First-principles data

r2SCAN gives shandite-type Pd<sub>3</sub>Tl<sub>2</sub>S<sub>2</sub> a bulk modulus K of 61 GPa. r2SCAN gives Nb4Cr2Al3C3 in C2/c a magnetic moment of 0.00 Bohr magnetons per atom. r2SCAN gives HfZr3Rh2 in P4mm a Hf–Rh nearest-neighbor distance of 2.82 Å and a Zr–Rh nearest-neighbor distance of 2.84 Å. PET-OMat-S (machine-learned potential) predicts that CuZr<sub>2</sub>Sb<sub>3</sub> in No. 115 has a min. optical phonon freq. at Γ (imag. as negative) of 70.67 cm^-1. r2SCAN gives Pd5B2 in C2/c a total e–ph coupling constant of 0.31, a partial λ of the lowest three phonon branches relative to λ<sub>tot</sub> of 19 %, a superconducting transition temperature of 0.00 K, a T<sub>c</sub> (anisotropic) of 0.00 K, a phonon-enhanced Sommerfeld coefficient of 6.4 mJ/(K² mol of formula units) and a DOS at E<sub>F</sub> summed over both spin channels of 0.30 per eV per atom. r2SCAN with HSE06 band edges predicts that the crystalline Hf<sub>3</sub>ZrC<sub>4</sub>/a-ZrO<sub>2</sub> interface, with 2 O/nm² at the interface (remark: a learned potential made the glass; doubtful) has a p-type barrier height of 4.32 eV. r2SCAN gives FeCo3 in C2/m a closest Co–Co contact distance of 2.43 Å and a Fe–Co nearest-neighbor distance of 2.43 Å. When FeTe (P63/mmc) is measured, the volume is 17.67 Å³/atom (diffraction). r2SCAN gives ferrous telluride in No. 67 an average volume per atom of 26.7 A^3/atom. HSE06 gives Rb3CeSc3Se8 in R-3m a calculated E<sub>g</sub> (direct) of 1.93 eV, a calculated E<sub>g</sub> (with SOC) of 1.66 eV and a calculated lowest direct bandgap including spin-orbit interaction of 1.76 eV. r2SCAN gives Cs3ScBi2 in Ibam a r2SCAN band gap without spin-orbit coupling of 0.80 eV. As measured, SrTeO3 (phase not stated) has a density of 4.82 g/cm³. r2SCAN predicts that strontium tellurite in No. 5 has an energy above the ground-state hull of 0.0 meV/atom, a cohesive energy of 4.62 eV per atom, a ρ<sub>calc</sub> of 4.84 g cm⁻³ and a ΔE<sub>f</sub> with SOC of -2.094 eV per atom. r2SCAN gives Rh2AuAl in P4/mmm an Im ε<sub>inter</sub> at ħω = 3 eV of 12 and an Im ε<sub>inter</sub> at ħω = 5 eV of 5.1.